DFT results

## rhombohedral NaBiFeNbO6 (R3, #146)
a learned potential, harmonic, at constant volume, without any electrons' part, on a structure that the potential relaxed and DFT didn't results
harmonic heat capacity at 298 K by a learned potential: 199 J/(mol K)

## GeTeSe (P21/c)
PET-MAD, harmonic, at constant volume, on a structure that the potential relaxed and DFT didn't results
harmonic heat capacity at 298 K by a learned potential: 71.1 J/(mol K)

## monoclinic Y4CN (C2/m, #12)
a learned potential, harmonic, at constant volume, without any electrons' part, on a structure that the potential relaxed and DFT didn't results
harmonic heat capacity at 298 K by a learned potential: 132.0 J/(mol K)

## hexagonal strontium carbonate (SrCO3) (P6_3/m, #176)
a learned potential, harmonic, at constant volume, without any electrons' part, on a structure that the potential relaxed and DFT didn't results
harmonic heat capacity at 298 K by a learned potential: 81.0 J/(mol K)
experimental value: SrCO3 (Pnma): heat capacity 81.4 J/(mol K) (298 K)

## tetragonal La3SiTe2 (I4/mmm, #139)
a learned potential, harmonic, at constant volume, without any electrons' part, on a structure that the potential relaxed and DFT didn't results
harmonic heat capacity at 298 K by a learned potential: 144.6 J/(mol K)

## BaPbCr2O5 (Pnma)
PET-OMat, harmonic, at constant volume, on a structure that the potential relaxed and DFT didn't results
harmonic heat capacity at 298 K by a learned potential: 187.2 J/(mol K)

## monoclinic Zn2GaO3(NO3) (P2_1/c, #14)
PET-MAD, harmonic, at constant volume, on a structure that the potential relaxed and DFT didn't results
harmonic heat capacity at 298 K by a learned potential: 175 J/(mol K)

## tetragonal BaTiN2 (P4/nmm, #129)
a learned potential, harmonic, at constant volume, without any electrons' part, on a structure that the potential relaxed and DFT didn't results
harmonic heat capacity at 298 K by a learned potential: 78.4 J/(mol K)

## TaCo2As3 (P-6m2)
PET-OMat, harmonic, at constant volume, on a structure that the potential relaxed and DFT didn't results
harmonic heat capacity at 298 K by a learned potential: 141.6 J/(mol K)

## La2NbO5 (C2/m)
PET-MAD, harmonic, at constant volume, on a structure that the potential relaxed and DFT didn't results
harmonic heat capacity at 298 K by a learned potential: 166.4 J/(mol K)

## monoclinic Li2IrTeSe5 (P2_1/c, #14)
PET-MAD, harmonic, at constant volume, on a structure that the potential relaxed and DFT didn't results
harmonic heat capacity at 298 K by a learned potential: 210.6 J/(mol K)

## LaYTiO5 (Pnma)
PET-MAD, harmonic, at constant volume, on a structure that the potential relaxed and DFT didn't results
harmonic heat capacity at 298 K by a learned potential: 159.2 J/(mol K)

## tetragonal ScZr4C4O (I4/m, #87), element: O
a learned potential, harmonic, at constant volume, without any electrons' part, on a structure that the potential relaxed and DFT didn't results
harmonic heat capacity at 298 K by a learned potential: 188 J/(mol K)

## CrNbO4 (P21212)
a learned potential, harmonic, at constant volume, on a structure that the potential relaxed and DFT didn't results
harmonic heat capacity at 298 K by a learned potential: 108.6 J/(mol K)

## NiAu2As2 (P2/m)
PET-MAD, harmonic, at constant volume, on a structure that the potential relaxed and DFT didn't results
harmonic heat capacity at 298 K by a learned potential: 118.0 J/(mol K)

## pseudobrookite ferric titanate (Fe2TiO5)
a learned potential, harmonic, at constant volume, without any electrons' part, on a structure that the potential relaxed and DFT didn't results
harmonic heat capacity at 298 K by a learned potential: 149.6 J/(mol K)
experimental value: heat capacity 164.3 J/(mol K) (pseudobrookite, 298 K)

## cubic KBaGaIrO6 (F-43m, #216)
a learned potential, harmonic, at constant volume, without any electrons' part, on a structure that the potential relaxed and DFT didn't results
harmonic heat capacity at 298 K by a learned potential: 202 J/(mol K)

## orthorhombic Cu3SF (P2_12_12_1, #19)
PET-MAD, harmonic, at constant volume, on a structure that the potential relaxed and DFT didn't results
harmonic heat capacity at 298 K by a learned potential: 116.0 J/(mol K)

## α-cadmium sulfate (CdSO4)
a learned potential, harmonic, at constant volume, without any electrons' part, on a structure that the potential relaxed and DFT didn't results
harmonic heat capacity at 298 K by a learned potential: 98.4 J/(mol K)
experimental value: heat capacity 99.6 J/(mol K) (298.15 K, calorimetry)

## rhombohedral V3Ru5CuGe (R3m, #160), element: Ge
a learned potential, harmonic, at constant volume, without any electrons' part, on a structure that the potential relaxed and DFT didn't results
harmonic heat capacity at 298 K by a learned potential: 229 J/(mol K)

## orthorhombic Y2Mn2O5 (Pnnm, #58)
PET-OMat, harmonic, at constant volume, on a structure that the potential relaxed and DFT didn't results
harmonic heat capacity at 298 K by a learned potential: 188.1 J/(mol K)

## monoclinic SiSeS (P2_1/c, #14)
a learned potential, harmonic, at constant volume, without any electrons' part, on a structure that the potential relaxed and DFT didn't results
harmonic heat capacity at 298 K by a learned potential: 62.7 J/(mol K)

## Ag (Cmcm)
a learned potential, harmonic, at constant volume, on a structure that the potential relaxed and DFT didn't results
harmonic heat capacity at 298 K by a learned potential: 24.3 J/(mol K)
experimental value: Ag (fcc, Fm-3m): heat capacity 25.3 J/(mol K) (298 K)

## Bi2O3 (P212121)
a learned potential, harmonic, at constant volume, without any electrons' part, on a structure that the potential relaxed and DFT didn't results
harmonic heat capacity at 298 K by a learned potential: 105.5 J/(mol K)
experimental value: Bi2O3 (monoclinic, P21/c): heat capacity 113.88 J/(mol K) (298 K)

## monoclinic YCu3O3 (P2/c, #13)
PET-MAD, harmonic, at constant volume, on a structure that the potential relaxed and DFT didn't results
harmonic heat capacity at 298 K by a learned potential: 143.5 J/(mol K)

## monoclinic Na4WSe4S (P2_1/c, #14)
PET-MAD, harmonic, at constant volume, on a structure that the potential relaxed and DFT didn't results
harmonic heat capacity at 298 K by a learned potential: 237 J/(mol K)

## orthorhombic BaZnPtTe3 (Cmc2_1, #36)
PET-MAD, harmonic, at constant volume, on a structure that the potential relaxed and DFT didn't results
harmonic heat capacity at 298 K by a learned potential: 145.8 J/(mol K)

## rhombohedral GeP2S6 (R3, #146)
a learned potential, harmonic, at constant volume, without any electrons' part, on a structure that the potential relaxed and DFT didn't results
harmonic heat capacity at 298 K by a learned potential: 188.1 J/(mol K)

## YHf3N5 (Cmcm)
PET-MAD, harmonic, at constant volume, on a structure that the potential relaxed and DFT didn't results
harmonic heat capacity at 298 K by a learned potential: 173.7 J/(mol K)

## monoclinic GaTiAsO6 (P2_1/c, #14)
PET-MAD, harmonic, at constant volume, on a structure that the potential relaxed and DFT didn't results
harmonic heat capacity at 298 K by a learned potential: 159.3 J/(mol K)

## trigonal Li2BaTe2 (P-3m1, #164)
a learned potential, harmonic, at constant volume, without any electrons' part, on a structure that the potential relaxed and DFT didn't results
harmonic heat capacity at 298 K by a learned potential: 117.0 J/(mol K)

## orthorhombic ZrAu2AsP (Pmmn, #59)
PET-MAD, harmonic, at constant volume, on a structure that the potential relaxed and DFT didn't results
harmonic heat capacity at 298 K by a learned potential: 118.5 J/(mol K)